Simulation summary

With BEEF-vdW, we obtain for Zr3SSeTe4 (P3m1, trigonal) a near-Fermi-level density of states (DOS, window half-width ≈ 0.2 eV) of 0.233 states/eV per atom.
With HSE06, we obtain for NaLi3NiTeO6 (C2) a calculated bandgap of 4.33 eV.
Calculations on Ba2Ni3CuSi2 (P3m1) with r2SCAN yield a shear modulus μ of 31.0 GPa, a Young modulus of 82.1 GPa, a Poisson ratio (ν) of 0.32, a density of 5.90 g/cm3, a bulk modulus of 74.9 GPa and a universal anisotropic index of 3.1.
Calculations on ScCuS2 (I-42d, tetragonal) (strained +2.25% in shear between [001] and [110]) with PBEsol yield a static relative permittivity of 11.5.
Calculations on Al2BeSiO6 (I4_1/amd, tetragonal) with r2SCAN yield an average volume per atom of 8.5 Å³/atom.
Calculations on NbRuO4 (I4_1md, tetragonal) with HSE06 yield a maximum absolute local magnetic moment on Ru (atomic-sphere integration) of 0.62 μ_B.
Calculations on zirconium monosulfide (ZrS) (P6_3/mmc, hexagonal) with r2SCAN yield an interband part of Im ε(ω) at a photon energy of 0.5 eV of 48, an interband part of Im ε(ω) at a photon energy of 0.75 eV of 40, an interband part of Im ε(ω) at a photon energy of 1 eV of 34, an interband part of Im ε(ω) at a photon energy of 1.25 eV of 28, an interband part of Im ε(ω) at a photon energy of 1.5 eV of 24 and an interband part of Im ε(ω) at a photon energy of 2 eV of 17.
Calculations on V6SiC4 (Cmcm) with r2SCAN yield an interband part of Im ε(ω) at a photon energy of 3 eV of 15 and an interband part of Im ε(ω) at a photon energy of 5 eV of 11.
Calculations on CuPd6W (P4/mmm, tetragonal) with r2SCAN yield a density of states at the Fermi energy of 0.45 per eV per atom.
Calculations on Fe3Ge (I4/mmm) with r²SCAN+rVV10 yield a max. atomic moment of 2.68 μ_B, a magnetization of 1.83 T, a magnitude of the spin polarisation P at the Fermi energy of 41 % and a FM stabilisation energy against the most favourable competing order of 123 meV per magnetic atom. As measured, Fe3Ge (Ni3Sn type, P63/mmc) has a saturation moment per atom of 1.43 μB. As measured, Fe3Ge (Pm-3m) has an ordered moment of 2.2 μB (for Fe, magnetization and Mossbauer spectroscopy).
With HSE06, we obtain for Hg3Cs2Se4 (Ibam, orthorhombic) a calculated bandgap of 2.27 eV. As measured, it has a band gap of 2.6 eV.
With r2SCAN, we obtain for CaZrWO6 (P-31c) a shortest W–O bond length of 1.92 angstrom, a shortest Zr–O bond length of 2.09 angstrom and a shortest Ca–O bond length of 2.40 angstrom.
With r2SCAN, we obtain for Mo2Fe3Si (P63/mmc) a bulk modulus K of 218 GPa.
With r2SCAN, we obtain for Mg6CuIn2 (P-62m) an average Mg Bader charge of 1.42 e, an average Cu Bader charge of -3.55 e and an average In Bader charge of -2.47 e.
Calculations on AuAg2 (I4/mmm, tetragonal) with r2SCAN yield a worst-axis ρ0λ of 10.7 ×10⁻¹⁶ Ω m².
Calculations on BaCa2MgSi2O8 (P-3) with r2SCAN yield a slope of the CB edge energy vs. temperature at T = 300 K in a fixed cell of -0.50 meV/K, a zero-point renormalization of the conduction band minimum at fixed lattice parameters of -239 meV and a conduction band edge shift at 300 K (fixed lattice) of -321 meV.
With r²SCAN and r²SCAN+rVV10, we obtain for KAl2(PO4)2(OH)·4H2O (Pba2) an electronic dielectric constant of 2.43, an ε_ion of 3.56, a n of 1.56, a birefringence magnitude of 0.010, a reflectance in the transparent region below the gap of 0.047 and an electronic part of the polarisability (αel) of 19.0 Å³ per formula unit. When KAl2(PO4)2(OH)·4H2O (Pba2) is measured, the refractive index is 1.534 (minyulite, at 589 nm, middle principal value).
With HSE06, we obtain for the (001) surface of Sr2InIrO6 (P21/c) (ending in 2 O over InIr, from the bulk band edges) a CBM depth below vacuum of 3.79 eV.
With r2SCAN, we obtain for Zr4CuPdAs6 (I-42m) (remark: doubtful) an enthalpy of mixing ΔH_mix from the P-4m2 end members Zr2PdAs3 and Zr2CuAs3 of -5.955 meV/atom.
Calculations on Sc2As (P-62m, hexagonal) with r2SCAN yield a magnetization of 0.20 T and an electron spin polarisation at εF of 13 %.
With r²SCAN+rVV10, we obtain for glassy As–Sb–Se (18 at.% As, 22 at.% Sb and 60 at.% Se) (remark: a learned potential made the glass) an isochoric specific heat capacity from harmonic phonons at 500 K of 0.280 J g⁻¹ K⁻¹ and an isochoric specific heat capacity from harmonic phonons at 600 K of 0.282 J g⁻¹ K⁻¹.
Calculations on LaIn2Ga (P4/mmm) with r2SCAN yield an interband part of Im ε(ω) at a photon energy of 0.5 eV of 44, an interband part of Im ε(ω) at a photon energy of 0.75 eV of 27, an interband part of Im ε(ω) at a photon energy of 1 eV of 47, an interband part of Im ε(ω) at a photon energy of 1.25 eV of 42, an interband part of Im ε(ω) at a photon energy of 1.5 eV of 35 and an interband part of Im ε(ω) at a photon energy of 2 eV of 23.
Calculations on ThCdRb2O4 (P2/m, monoclinic) with r²SCAN shifted to the HSE06 gap yield a RI at 589 nm (close to the ab-plane normal) of 1.87, a refractive index n at 9° from [100] (λ = 589 nm) of 1.94 and an index of refraction along b at a wavelength of 589 nm of 1.96.
Calculations on Ga4Ni5Mn (P4/mmm, tetragonal) with PET-OMat-S (machine-learned potential) yield a bulk modulus K of 145 GPa.